Simulation summary

compound	space group	case	measured	theory	remark	result
AgGaGeO4	I-4	-	-	GGA-PBEsol	-	CBM effective mass 0.30 m₀
orthorhombic Ga1 Pt1 Rh1 Zn1	Pmmm	-	-	r²SCAN	-	plasma frequency ω_p 5.04 eV; Fermi velocity v_F (rms) 8.01 ×10⁵ m/s; product of electrical resistivity ρ and carrier mean free path λ 16.6 ×10⁻¹⁶ Ω m²; minimum plasma frequency 4.09 eV; plasma frequency along the direction where it is highest 6.18 eV; product of resistivity and electron mean free path along the most favourable axis 11.0 ×10⁻¹⁶ Ω m²
Fe2O(PO4)	C2/c	-	-	r2SCAN+U	-	stiffness matrix element C11 287 GPa; stiffness matrix element C12 138 GPa; stiffness matrix element C13 115 GPa; stiffness matrix element C22 278 GPa; stiffness matrix element C23 112 GPa; stiffness matrix element C33 218 GPa
cubic Co1 Mo4 Rh1	F-43m	-	-	r²SCAN	-	compression modulus 216 GPa
scheelite-type YVO4	-	+2.4% biaxial strain in the (100) plane, other dimensions held	-	PET-OMat-S (machine-learned potential)	-	E(ε) − E(0) 12.36 meV/atom; mean in-plane stress (negative in compression) 6.404 GPa
monoclinic Br4 Pu1 Tl1	C2/m	-	-	r2SCAN+rVV10	-	saturation magnetic polarisation J_s 0.27 T
trigonal As1 Ca1 O6 V1	P-31c	-	-	r²SCAN	-	stiffness matrix element C11 279 GPa; stiffness matrix element C12 143 GPa; stiffness matrix element C13 62.4 GPa; stiffness matrix element C33 139 GPa; stiffness matrix element C44 47.9 GPa; stiffness matrix element C15 23.3 GPa
cubic Ta1 Zn2	Fd-3m	-	-	r²SCAN	-	average atomic basin volume of tantalum from Bader analysis 17.1 Å³; average atomic basin volume of zinc from Bader analysis 13.2 Å³
monoclinic F7 K3 Pa1	Cm	-	-	r2SCAN shifted to the HSE06 gap	-	refractive index in the long-wavelength limit 1.43; optical permittivity ε_opt 2.04; n at 589 nm 1.44; static electronic birefringence 0.006; Δn(589 nm) 0.006; Abbe number (ν_d) 51
tetragonal Ga1 Mn1 Ni1 Pd1	I-4m2	(100) surface plane, 7.6 Å film	-	HSE	doubtful: it includes the strain energy of another functional's geometry	surface energy per unit area 1.50 J m-2
monoclinic Co3 Cu1 O16 P4	Pm	at 600 K	-	r2SCAN+U	-	lattice heat conductivity 1.9 W/m-K; lattice thermal conductivity κ_pure of isotopically pure material 1.9 W/m-K; lattice thermal conductivity κ_L for 100 nm grains 1.8 W/m-K; phononic thermal diffusivity 0.60 mm²/s; constant-volume heat capacity 3.18 MJ/(m³ K); heat-capacity-weighted relative anharmonic linewidth (% of phonon frequency) 4.8
Sc2SnTe4	C2/m	at 300 K	-	r2SCAN+rVV10	-	lattice heat conductivity 1.4 W/m-K; lattice thermal conductivity κ_pure of isotopically pure material 1.4 W/m-K; lattice thermal conductivity κ_L for 100 nm grains 1.1 W/m-K; phononic thermal diffusivity 1.1 mm²/s; constant-volume heat capacity 1.26 MJ/(m³ K); heat-capacity-weighted relative anharmonic linewidth (% of phonon frequency) 2.9
triclinic Fe9 O10	P-1	-	-	r2SCAN+U	-	CBM effective mass 35.00 m₀
RbH3	R3m	-	-	r²SCAN	-	V_zz at the Rb nucleus -0.75 ×10²¹ V/m²; η_Q(Rb) 0.03; magnitude of the Rb quadrupole coupling constant 2.41 MHz; highest Rb NQR frequency 1.20 MHz
BaAg2Se2	Pnma	-	-	r2SCAN+rVV10	-	V_zz at the Ba nucleus -4.85 ×10²¹ V/m²; η_Q(Ba) 0.30; magnitude of the Ba quadrupole coupling constant 27.7 MHz; highest Ba NQR frequency 14.0 MHz
NaCuCoF5	P-1	-	-	r2SCAN+U	-	nearest-neighbour Cu–F distance 1.89 angstrom; nearest-neighbour Co–F distance 1.96 angstrom; nearest-neighbour Na–F distance 2.18 angstrom
monoclinic Ag1 As3 K2 Se6	P21/c	interstitial Se (Se_{i})	-	r2SCAN+rVV10 with HSE06 band edges	further charges may be stable	emission bandwidth at room temperature for hole capture by a center of charge -2 0.37 eV
BaTi4O6	Pmm2	-	-	r2SCAN+U	-	b-axis electron effective mass 1.0 m₀; electron effective mass along [001] 1.7 m₀; electron effective mass along [100] 2.0 m₀
orthorhombic Bi2 La4 S9	Pnma	Sn on the Bi site (Sn_{Bi}), site 4c at 0.43 0.25 0.44	-	r2SCAN+rVV10 with HSE06 band edges	-	PL FWHM (300 K, electron capture, initial charge 0) 0.32 eV
monoclinic K2 O4 Zn3	C2/c	-	-	r²SCAN	-	energy above hull (E_hull) 0.0 meV/atom; E_coh 3.53 eV per atom; mass density 4.31 g/cm3
La3Au3Bi4	I-43d	Bi vacancy, in the growth that favours it most	-	r2SCAN+rVV10 with HSE06 band edges	-	defect formation energy at mid-gap 1.88 eV
rhombohedral Ag1 Cr1 Se2	R3m	-	bulk modulus = 57.8 GPa (roughly, at room temperature, from ultrasonic speeds of sound)	r²SCAN	-	linear pressure coefficient of E_g 8.3 meV/GPa; theoretical change in band gap per unit volumetric strain -0.62 eV; theoretical slope of the minimum direct gap vs. ln(V/V_0) -0.46 eV; d(log moment)/d(log volume) 0.47; bulk modulus of elasticity 74.6 GPa
Ti5Ge3O	P63/mcm	-	-	r²SCAN	-	elastic shear modulus 106 GPa; elastic modulus 262 GPa; ν 0.23; mass density 6.19 g/cm3; bulk modulus of elasticity 162 GPa; universal anisotropy factor A_U 0.03
rhombohedral F6 Pd1 Si1	R-3	-	-	r²SCAN	-	square root of the c-axis mean-square displacement (MSD) of Pd at 298 K 0.081 angstrom; root-mean-square displacement of palladium perpendicular to the c axis at 298 K 0.082 angstrom; square root of the c-axis mean-square displacement (MSD) of Si at 298 K 0.074 angstrom; root-mean-square displacement of silicon perpendicular to the c axis at 298 K 0.078 angstrom; square root of the c-axis mean-square displacement (MSD) of F at 298 K 0.109 angstrom; root-mean-square displacement of fluorine perpendicular to the c axis at 298 K 0.104 angstrom
orthorhombic La2 Rh3 Si5	Ibam	-	-	r²SCAN	-	CIELAB lightness L* 71; CIE a* 1; CIE 1976 b* coordinate -2; CIE 1976 a,b chroma 2
AlP(100) (F-43m) with a Cu6Sn5(001) (C2/c) overlayer	-	-	-	r2SCAN+rVV10	this method failed a lab check: work of separation	work of separation 1.58 J m-2
cubic Cu4 Ga1 La1	F-43m	-	-	HSE	-	theoretical bandgap 0.30 eV
cubic Fe1 Hf1 Mn1 Ta1	F-43m	-	-	r²SCAN	metallic, and in good metals electrons carry most of the heat	bulk/shear modulus ratio 1.96; compressional wave velocity 5.21 km/s; v_t 2.87 km/s; Debye-averaged speed of sound 3.20 km/s; Debye temperature (Θ_D) 389 K; minimum lattice thermal conductivity 1.0 W/m-K
monoclinic N6 Na3 Sc1 U2	C2/m	-	-	r²SCAN	-	theoretical minimum direct band gap with spin-orbit coupling 1.22 eV
tetragonal BaTiO3	P4mm	Cr interstitial (Cr_{i})	-	DD-RSH-CAM	By its imaginary polar vibration the perfect crystal would distort at 0 K, and these numbers are for the undistorted form	PL FWHM (300 K, electron capture, initial charge +3) 0.74 eV
cubic Pd3 Sn1	Fm-3m	-	Pd3 Sn1 (Pm-3m): volume = 15.61 Å³/atom (diffraction)	GGA-PBEsol	-	average volume per atom 15.8 Å³ per atom
tetragonal Hg3 Pb1 S4	I-42m	-	-	r²SCAN	-	average volume per atom 28.1 Å³ per atom